First-principles data

crystal & space group & system & method & remark & result & experiment \\
\hline
ordered SrMo$_{0.5}$W$_{0.5}$O$_{3}$ & P-1, No. 2 & - & vdW-DF3-opt1 & - & volume 12.5 Å³ per atom & - \\
C12H9NO4 & P-1 & - & r2SCAN+rVV10 & - & electrons per atom (filled shells, C 2p) 2.6; band centre from the valence band top (filled shells, C 2p) -4.59 eV; electrons per atom (filled shells, H 1s) 0.7; band centre from the valence band top (filled shells, H 1s) -5.06 eV; electrons per atom (filled shells, O 2p) 4.5; band centre from the valence band top (filled shells, O 2p) -3.19 eV & - \\
LaRh3Si2 & Imma & (110) surface, ending in half a plane of Rh over Si & DFT (r2SCAN) & - & tensile surface stress averaged over directions 1.2 N/m & - \\
C$_{3}$H$_{10}$CuO$_{8}$ & P-1, No. 2 & - & r2SCAN+rVV10 & - & elastic constant (C24) 9.4 GPa; elastic constant (C25) -1.8 GPa; elastic constant (C26) -5.6 GPa; elastic constant (C34) 2.0 GPa; elastic constant (C35) 4.0 GPa; elastic constant (C36) -4.4 GPa & - \\
ordered Ba$_{0.5}$Sr$_{0.5}$AgSb$_{0.75}$As$_{0.25}$ & Cm, No. 8 & - & hybrid DFT (HSE06) & - & formation energy -0.89 eV per atom & - \\
GeSi2O6 & C2 & - & DD-r2SCANH with spin-orbit coupling & - & excess of the least direct gap over the band gap by DD-r2SCANH 0.18 eV & - \\
GdO$_{2}$ & C2/m, No. 12 & temperature: 300 K & DFT (r2SCAN) & - & cubic forces at classical thermal displacements percent of harmonic 18; four phonon percent of heat carrying phonons scattering 6; tunnelling percent of conductivity 1 & - \\
PtTe & R-3m & - & vdW-DF3-opt2 & - & formation energy -0.32 eV per atom & - \\
amorphous 39.9Ta$_{2}$O$_{5}$-55.1TiO$_{2}$-5.1Al$_{2}$O$_{3}$ (mol%) & - & - & r2SCAN+rVV10 & a learned potential made the glass & density 6.220 g/cm³; Young's modulus 100.958 GPa; mean coordination of the cations 5.545; mean bond length 1.943 Å; formation energy -3.118 eV/atom & - \\
Na2ZnAlF7 & Imma & holes & r2SCAN + spin-orbit coupling & - & Seebeck coefficient at 900 K (doping 1e+18 per cm³) 772 μV/K; Seebeck coefficient at 900 K (doping 1e+19 per cm³) 574 μV/K; Seebeck coefficient at 900 K (doping 1e+20 per cm³) 375 μV/K; Seebeck coefficient at 900 K (doping 1e+21 per cm³) 175 μV/K & - \\
scheelite-type LaAsO$_{4}$ & - & O$_{i}$ center & r2SCAN with HSE06 band edges & - & zero phonon line (hole capture at charge -1) 3.53 eV; relaxation energy (hole capture at charge -1) 2.74 eV & - \\
pyrite-type NiS2 & Pa-3 & - & AM05 & - & lattice constant a 5.520 Å & a = 5.689 Å (pyrite, single crystal, powder x-ray diffraction) \\
ZrIr$_{2}$Pd & P4/mmm, No. 123 & - & DFT (r2SCAN) & - & volume 15.6 Å³ per atom & - \\
SrPbCu$_{4}$O$_{4}$ & I-4m2, No. 119 & - & DFT (PBEsol) & - & formation energy -1.02 eV per atom & - \\
InSn$_{2}$Se$_{4}$ & I-42d, No. 122 & - & r2SCAN+rVV10 & - & vibrational free energy (50 K) 19 meV/atom; vibrational free energy (100 K) 11 meV/atom; vibrational free energy (200 K) -18 meV/atom; vibrational free energy (298 K) -59 meV/atom; vibrational free energy (600 K) -230 meV/atom; vibrational free energy (1000 K) -515 meV/atom & - \\
Nb$_{3}$Se$_{4}$ & P6$_{3}$/m, No. 176 & temperature: 600 K & DFT (r2SCAN) & - & cubic forces at classical thermal displacements percent of harmonic 22; four phonon percent of heat carrying phonons scattering 4; tunnelling percent of conductivity 6 & - \\
SiBiSe$_{3}$ & P-31m, No. 162 & in the unit cell of SiBiTe$_{3}$ & HSE06+D3 & without LO-TO splitting & highest zone-center phonon 560 cm⁻¹ & - \\
BaNiRu$_{2}$O$_{8}$ & C2/m, No. 12 & - & r2SCAN+U & has imaginary modes; without LO-TO splitting & highest zone-center phonon 856 cm⁻¹ & - \\
V$_{3}$Ag & Cmmm, No. 65 & - & DFT (r2SCAN) & - & volume 14.4 Å³ per atom & - \\
SrTi(BO$_{3}$)$_{2}$ & R-3, No. 148 & temperature: 300 K & DFT (r2SCAN) & - & frequency below which heat is carried (50%) 70 cm-1; frequency below which heat is carried (90%) 240 cm-1 & - \\
Rb3Ac3ZrO8 & R-3m & - & r2SCAN shifted to the HSE06 gap & - & onset of direct absorption at 1 per μm 4.48 eV; theoretical onset above band gap 0.46 eV; onset of direct absorption at 10 per μm 5.26 eV; direct absorption at 589 nm 0.00 per μm; efficiency of an ideal solar cell 0.5 μm thick by direct absorption 0.0 % & - \\
CsZnUS3 & Cmcm & - & r2SCAN+rVV10 & - & energy above hull 24 meV/atom; cohesive energy 4.44 eV/atom; density 5.25 g/cm³; formation energy with spin-orbit coupling -1.472 eV/atom & - \\
BiBr$_{2}$F & Immm, No. 71 & - & r2SCAN+rVV10 & - & formation energy -1.37 eV per atom & - \\
Ga4GeSb2Te & I-42m & B on Ge's site & r2SCAN+rVV10 with HSE06 band edges & - & transition level above valence band (0/-1) 0.01 eV; transition level below conduction band (0/-1) 0.90 eV & - \\
Y$_{3}$Pd$_{12}$Cu & P4/mmm, No. 123 & - & DFT (r2SCAN) & - & nearest neighbours (Pd–Cu) 2.70 Å; nearest neighbours (Pd–Pd) 2.70 Å; nearest neighbours (Y–Pd) 2.88 Å & - \\
Zr$_{3}$Ti$_{2}$Al$_{3}$ (11-22) & P6$_{3}$/mcm, No. 193 & - & DFT (r2SCAN) & - & work function 3.78 eV & - \\
La$_{4}$BiSb$_{3}$ & I4/mmm, No. 139 & - & r2SCAN+rVV10 & - & bulk modulus 56 GPa & - \\
BaLaFeTiO6 & F-43m & - & r2SCAN+U & - & energy above hull 51 meV/atom; density 6.34 g/cm³ & - \\
Ga2Al2AsSb3 & P3m1 & - & hybrid DFT (HSE06) & - & formation energy -0.28 eV per atom & - \\
BaSm$_{2}$PtO$_{5}$ & P4/mbm, No. 127 & - & DFT (r2SCAN) & - & nearest neighbours (Pt–O) 2.01 Å; nearest neighbours (Sm–O) 2.28 Å; nearest neighbours (Ba–O) 2.96 Å & - \\
Zr$_{3}$O$_{3}$N$_{2}$ & Cm, No. 8 & Zr$_{i}$ center & r2SCAN with HSE06 band edges & further charges may be stable & zero phonon line (hole capture at charge +3) 2.32 eV; relaxation energy (hole capture at charge +3) 0.68 eV; mean phonon energy (hole capture at charge +3) 64 meV; lower bound on the Huang Rhys factor (hole capture at charge +3) 10.6; emission peak if radiative (hole capture at charge +3) 1.64 eV & - \\
AgSO4·H2O & P-1 & - & DFT (r2SCAN) & - & elastic constant (C24) 2.2 GPa; elastic constant (C25) -0.4 GPa; elastic constant (C26) 2.3 GPa; elastic constant (C34) -2.2 GPa; elastic constant (C35) -0.3 GPa; elastic constant (C36) 5.3 GPa & - \\